formula	symmetry	case	theory	cell volume per atom [A^3/atom]	experimental value
monoclinic Eu$_2$YbCoC$_4$	C2/m	-	DFT-r2SCAN	16	-
orthorhombic ScRhIrZn	Pmmm	-	DFT-r2SCAN	15	-
triclinic C$_6$H$_6$O$_8$N$_4$	P$\bar{1}$	-	r²SCAN+rVV10	9	volume 9.03 Å³/atom (200 K, diffraction)
monoclinic Zr$_2$TiTe$_6$	C2/m	-	rVV10	30	-
AlNSe₂Zn₂	Cmc2₁	-	PBEsol+D3(BJ)	18	-
monoclinic ditungsten pentoxide (W$_2$O$_5$)	C2/c	-	r²SCAN+U	12	-
rhombohedral BaLaNO	R3m	biaxially strained by +1% in the (10$\bar{1}$0) plane	TM	20	-
C11b Ti$_2$Pd	-	-	PET-OMat-S (machine-learned potential)	16	volume 16.00 Å³/atom (diffraction)